Calculated properties

Crystal & Space group & System & Functional & Atomic volume [Å^3/atom] & experiment \\
\hline
rock-salt SrO & Fm-3m & at 12 GPa & rigid-ion Morse (force field) & 15.1 & SrO (Fm-3m) at ambient pressure: volume 17.18 Å³/atom (diffraction) \\